First-principles data

Q: What does r2SCAN+rVV10 give for CsAg3Hg2SnAs4Se12 in No. 112?
A: The volume is 31.1 Å³ per atom.

Q: What does r2SCAN give for SrMgSb in I4/mmm (on the lattice of CaMgSb)?
A: The lowest optical phonon at the zone centre (negative if imaginary) is 70.95 cm⁻¹.

Task: estimate the HSE06 result for the (100) surface of SrSnGeO5 in C2/c (ending in O over O and SrSnGeO, from the bulk band edges).
Answer: surface electron affinity 3.48 eV

Q: What does r2SCAN give for La2Rh5Sb2 in No. 123?
A: The interband ε2 (3 eV) is 11 and the interband ε2 (5 eV) is 8.8.

Task: estimate the r2SCAN result for Ca4PdAg2 in No. 166.
Answer: unscreened plasma energy of free electrons 3.65 eV, least unscreened plasma energy over polarisations 3.46 eV, lowest plasmon 9.81 eV, plasmonic quality −ε1/ε2 at 633 nm 1.1, sunlight absorbed by an opaque piece 30 % and daylight through a 10 nm film 49 %

Q: What does r2SCAN give for Tb5Si3B in P63/mcm?
A: The formation energy is -0.61 eV per atom.

Q: What does r2SCAN+rVV10 give for Sr5MnS6 in C2/m?
A: The highest phonon frequency is 300 cm-1, the highest longitudinal phonon frequency at gamma is 300 cm-1, the mean phonon frequency is 160 cm-1, the Debye temperature of the mean phonon frequency is 307 K, the widest phonon gap is 17 cm-1 and the zero point energy is 29.8 meV/atom.

Q: What does MACE-MPA-0 (machine-learned potential) give for Mg4CdSnS6 in No. 10?
A: The shear modulus (Hill average) is 33.95 GPa, the Young's modulus (Hill average) is 87.08 GPa, the Poisson's ratio (Hill average) is 0.282, the longitudinal speed of sound in a polycrystal is 5.516 km/s, the transverse speed of sound in a polycrystal is 3.037 km/s and the elastic Debye temperature is 373.9 K.

Task: estimate the r2SCAN+U+rVV10 result for Rb2AgFeBr6 in Fm-3m.
Answer: energy above hull 6 meV/atom and density 4.50 g/cm³

Q: What does Boltzmann equation in r2SCAN+rVV10 give for ScTe2 in P-3m1 (temperature: 300)?
A: The mean width of the phonons, as a share of their frequency, at 300 K by the Boltzmann equation in r2SCAN is 0.96 % and the share of the lattice thermal conductivity that is tunnelling between modes at 300 K by the Boltzmann equation in r2SCAN is 0.50 %.

Task: estimate the PBEsol result for TiCu2Al4 in R3m.
Answer: volume 14.7 Å³ per atom

Q: What does r2SCAN+rVV10 give for Ni2MnTe3 in No. 11?
A: The mean Bader charge (Ni) is -0.04 e, the mean Bader charge (Mn) is 0.85 e and the mean Bader charge (Te) is -0.26 e.

Task: estimate the r2SCAN+U and HSE06 result for Be3Mn4Si3O12Se in P-43n.
Answer: highest polar longitudinal frequency 1021 cm-1

Task: estimate the r2SCAN result for Nb2O3 in No. 148 (for T = 300 K).
Answer: frequency below which heat is carried in 100 nm grains (50%) 81 cm-1 and frequency below which heat is carried in 100 nm grains (90%) 203 cm-1

Q: What does rev-vdW-DF2 give for W2Rh in No. 227?
A: The lowest optical phonon at the zone centre (negative if imaginary) is 44.88 cm⁻¹.

Q: What does r2SCAN+U give for NiV3(PO4)4 in No. 6?
A: The effective density of valence states at 300 K is 1.8e+20 per cm³, the distance to the next valence band of its spin is 0.13 eV and the distance to the valence top of the other spin is 1.62 eV.

Task: estimate the optB86b-vdW result for Pd5Ag2Se in No. 107.
Answer: density of states within about 0.2 eV of the Fermi level 0.507 states/eV per atom

Task: estimate the r2SCAN result for FeNi3 in No. 187.
Answer: net magnetic moment 1.24 μB per atom
When FeNi3 (Cu3Au type, Pm-3m) is measured, the saturation moment per atom is 1.2 μB (0 K, ordered state).

Task: estimate the r2SCAN + SOC result for YB4 in No. 127 (remark: The undoped crystal's own electrons and holes change the coefficient by 10 μV/K or more up to 10²¹ per cm³ at 300 K, up to 10²¹ at 600 K and up to 10²¹ at 900 K, and the second set's often at heavier doping and lower temperature too. Those values hang on the overlap, and on giving electrons and holes the same relaxation time. r2SCAN can close a real gap. HSE06 gives these bands no gap).
Answer: undoped Seebeck coefficient with scattering by density of states (300 K) 2 μV/K, undoped Seebeck coefficient with scattering by density of states (600 K) -2 μV/K and undoped Seebeck coefficient with scattering by density of states (900 K) -5 μV/K

Task: estimate the r2SCAN result for NaSr3Gd(PO4)3F in P-3 (at 600 K).
Answer: lattice thermal conductivity within one 100 nm grain (a) 0.93 W/(m K), lattice thermal conductivity within one 100 nm grain (b) 0.93 W/(m K) and lattice thermal conductivity within one 100 nm grain (c) 0.95 W/(m K)

Task: estimate the r2SCAN+rVV10 result for Ge3As2P in No. 12.
Answer: formation energy -0.04 eV per atom

Q: What does r2SCAN+rVV10 give for La6Ge2Bi3Te in No. 12?
A: The states at the Fermi level per eV per atom of its element (Te 5s) is 0.001 and the states at the Fermi level per eV per atom of its element (Te 5p) is 0.068.

Task: estimate the r2SCAN result for β-NaVO3 in Pnma.
Answer: volume 14.4 Å³ per atom
Experimentally, NaVO3 (Pnma) has a volume of 13.85 Å³/atom (diffraction).

Q: What does r2SCAN give for Ba2BiIrO6 in No. 2?
A: The bulk over shear modulus is 3.24, the longitudinal sound speed is 4.81 km/s, the transverse sound speed is 2.25 km/s, the mean sound speed is 2.53 km/s, the Debye temperature is 304 K and the minimum lattice thermal conductivity is 0.84 W/(m K).